{"compound": "Li2RhAl", "space_group": "F-43m", "experimental value": "volume = 13.57 Å³/atom (diffraction)", "method": "SCAN", "cell volume per atom [A^3/atom]": 13}
{"compound": "MoWC2", "space_group": "Pmc2_1", "system": "2:2 superlattice", "method": "DFT (PBEsol)", "cell volume per atom [A^3/atom]": 10}
{"compound": "Nb2MoB6", "space_group": "R-3m", "method": "DFT (r2SCAN)", "cell volume per atom [A^3/atom]": 9}
{"compound": "YbAg", "space_group": "Cmcm", "experimental value": "YbAg (Pm-3m): volume = 24.89 Å³/atom (diffraction)", "method": "DFT (r2SCAN)", "cell volume per atom [A^3/atom]": 25}
{"compound": "zinc-blende AlP", "space_group": "F-43m", "system": "-1% uniaxial strain along [001]", "method": "DFT (PBEsol)", "cell volume per atom [A^3/atom]": 20}
{"compound": "PtNi2", "space_group": "P-3m1", "method": "PET-OMat-S (machine-learned potential)", "cell volume per atom [A^3/atom]": 13}
{"compound": "Zr7Be2Te2", "space_group": "Imm2", "method": "DFT (r2SCAN)", "cell volume per atom [A^3/atom]": 21}
{"compound": "Sc4CuAu3", "space_group": "Im-3m", "method": "AM05", "cell volume per atom [A^3/atom]": 18}
{"compound": "Mn2TiMoO6", "space_group": "P1", "method": "r²SCAN+U", "cell volume per atom [A^3/atom]": 11}
{"compound": "Zr3Nb2Zn3", "space_group": "P63/mcm", "method": "DFT (PBE)", "cell volume per atom [A^3/atom]": 19}
{"compound": "KBiNb2O6", "space_group": "P4/mmm", "system": "at 2.5 GPa", "method": "DFT (PBE)", "cell volume per atom [A^3/atom]": 13}
{"compound": "greenockite (cadmium sulfide)", "system": "under biaxial strain of +1% in the (0001) plane", "experimental value": "unstrained CdS (P63mc): volume = 25.12 Å³/atom (diffraction)", "method": "PBE+D3(BJ)", "cell volume per atom [A^3/atom]": 25}
{"compound": "CdCu2S2", "space_group": "I4/mmm", "method": "DFT (r2SCAN)", "cell volume per atom [A^3/atom]": 17}
{"compound": "YTe5", "space_group": "Cmcm", "method": "r²SCAN+rVV10", "cell volume per atom [A^3/atom]": 32}
{"compound": "V", "space_group": "Im-3m", "system": "+1.5% uniaxial strain along [001]", "experimental value": "unstrained V (Im-3m): volume = 13.83 Å³/atom (298 K, diffraction)", "method": "DFT (r2SCAN)", "cell volume per atom [A^3/atom]": 13}
{"compound": "YGaAl", "space_group": "P-6m2", "method": "DFT (LDA)", "cell volume per atom [A^3/atom]": 19}